## AlSc2N3 (space group No. 164)
PW91 results
calculated min. direct gap: 1.873 eV

## rhombohedral sodium niobium oxide (space group No. 161)
PBEsol results
calculated min. direct gap: 2.723 eV
lab value: NaNbO3 (Pbcm): smallest direct gap = 4.45 eV (295 K, spectroscopic ellipsometry)

## WSTe, nanosheet, bilayer, parallel stacking, S over W
HSE06 results
calculated min. direct gap: 1.072 eV

## zinc(II) selenide
B3LYP results
calculated min. direct gap: 2.630 eV
lab value: band gap = 2.7 eV (zincblende, 298 K)

## NaSrAs (space group No. 189)
PBEsol results
calculated min. direct gap: 0.868 eV

## AlBN2 (space group No. 8)
LDA results
calculated min. direct gap: 3.371 eV

## cubic cadmium(II) fluoride, +2.25% biaxial strain in (001), no Poisson relaxation
PBEsol results
calculated min. direct gap: 3.258 eV
lab value: unstrained CdF2 (Fm-3m): smallest direct gap = 8.7 eV

## ordered Mg0.5Zn0.5Se (space group No. 156)
HSE06@PBE results
calculated min. direct gap: 2.652 eV

## BiSbSe3, nanosheet, bilayer, one layer rotated by 180°, Se directly above Sb
rev-vdW-DF2 results
calculated min. direct gap: 0.463 eV

## ordered Ge0.25Si0.75 (space group No. 156)
HSE06@PBE results
calculated min. direct gap: 1.317 eV

## β-tridymite silicon dioxide, pressurized to 6 GPa
PBE results
calculated min. direct gap: 5.504 eV
lab value: SiO2 (P42/mnm) at ambient pressure: optical gap = 8.75 eV (single crystal, 290 K, optical absorption threshold)

## alpha-lithium metaborate, -2.25% uniaxial strain parallel to [001]
HSE06@PBE results
calculated min. direct gap: 7.644 eV
lab value: unstrained LiBO2 (P21/c): optical gap = 7.56 eV (vacuum-UV transmission cutoff)

## CdCl2-type cadmium(II) bromide, biaxial ε_∥ = +1.2%, (0001) plane
r²SCAN+D3(BJ) results
calculated min. direct gap: 3.365 eV
lab value: unstrained CdBr2 (R-3m): band gap = 4.5 eV

## GaBAs2 (space group R3m)
PBE results
calculated min. direct gap: 0.354 eV

## PbHgS2 (space group No. 140)
HSE06 results
calculated min. direct gap: 0.633 eV

## wurtzite boron phosphide (space group No. 186), biaxial ε_∥ = -1%, (0001) plane
HSE06 results
calculated min. direct gap: 3.734 eV
lab value: BP (F-43m): smallest direct gap = 4.25 eV (film, photo- and electroreflectance)

## SnGeSi2O8 (space group Immm), -1% uniaxial strain along [100]
PBE results
calculated min. direct gap: 2.436 eV

## magnesia, biaxial ε_∥ = +2%, (111) plane
PBE results
calculated min. direct gap: 4.302 eV
lab value: unstrained MgO (rock salt, Fm-3m): band gap = 7.7 eV

## lithium hydrogen difluoride (space group No. 166)
GW (G0W0@PBE) results
calculated min. direct gap: 12.71 eV

## KLiTe (space group No. 129)
HSE06 results
calculated min. direct gap: 3.264 eV

## ZrSi5N8 (space group No. 82)
HSE06@PBE results
calculated min. direct gap: 4.636 eV

## pyrite-type ruthenium disulphide (space group No. 205)
HSE06 results
calculated min. direct gap: 1.958 eV
lab value: smallest direct gap = 1.85 eV

## zinc-blende GaAs (space group F-43m), +0.75% shear strain between [110] and [001]
HSE06@PBE results
calculated min. direct gap: 1.096 eV
lab value: unstrained GaAs (F-43m): band gap = 1.35 eV (direct)

## antifluorite Rb2S (space group Fm-3m), +2.25% uniaxial strain along [001], other dimensions held
HSE06@PBE results
calculated min. direct gap: 3.201 eV